First-principles data

According to VASP (PBE-D3), AlAsO4 (framework type CAN) at T = 395 K and p = 8 bar (10% SF6, bal. N2, swing to P_low = 0.02 bar) has a delta loading of 0.477 mmol/g and a desorption percentage of 74.5 %. At the r2SCAN level, orthorhombic lanthanum sesquioxide (La2O3) [Cmc21] shows a cell volume per atom of 16.6 Å³ per atom. Experiment gives La2O3 (Ia-3) a volume of 18.62 Å³/atom (diffraction). At the PBE level, tetragonal CrHfO6Ta [P42nm] shows a maximum atomic magnetic moment μ_max of 2.38 μB, a saturation magnetization of 0.00 T and an energetic preference for ferromagnetism over the lowest-lying alternative ordering of -3 meV per magnetic atom. At the r2SCAN level, SrNiSi3 [I4mm] shows a r2SCAN square-wire resistivity ρ (w = 8 nm, T = 300 K) of 29.3 micro-ohm cm. At the r2SCAN level, CaF2-type cobalt disilicide ([001] axis strained uniaxially by +1.5%) shows a lowest zone-center optical phonon frequency (negative if imaginary) of 323.2 1/cm, an ab-plane electron-phonon resistivity at 300 K of 9.273 micro-ohm cm, a phonon-induced electrical resistivity in the c direction at 300 K of 8.825 micro-ohm cm, an EPC constant λ of 0.390 and a conduction-electron mean free path at 300 K of 10.90 nm. As measured, unstrained CoSi2 (fluorite, Fm-3m) has a resistivity of 15 μΩ cm (298 K, approximate). At the PBEsol level, tetragonal AuPdSn [I4/mmm] (constrained to the CuAuSn lattice) shows an average DOS within approximately ±0.2 eV of the Fermi level of 0.437 states/eV per atom. At the HSE06 level, Ca3V2O8 [R-3m] shows a calculated minimum direct band gap of 5.28 eV. As measured, Ca3V2O8 (R3c) has an optical gap of 3.5 eV (fundamental absorption boundary, optical absorption). According to r2SCAN, orthorhombic Ga2Ru [Fddd] has a volumetric mass density of 9.51 g/cm³, an energy relative to competing phases of -64 meV per atom and a cohesive energy Ec of 4.42 eV/atom. According to r2SCAN+rVV10, Au [Fm-3m] has an average DOS within approximately ±0.4 eV of the Fermi level of 0.288 states/eV per atom. At the PBE+rVV10L level, tetragonal NbTaW2 [P4/mmm] shows a calculated energy gap of 0.00 eV. According to PBE, cadmium(II) telluride (CdTe) (-1.2% (001) biaxial strain) has an electron band mass of 0.05 m₀. Experiment gives unstrained CdTe (zincblende, F-43m) an electron mass of 0.096 m_e (298 K). According to PBE, tetragonal gadolinium disulfide (GdS2) [P4/nmm] has a volumetric mass density of 6.03 g/cm³, an energy relative to competing phases of 60 meV per atom, a cohesive energy Ec of 4.96 eV/atom and an electronic DOS g(EF) of 0.16 per eV per atom. Experiment gives GdS2 (phase not stated) a density of 5.98 g/cm³ (x-ray).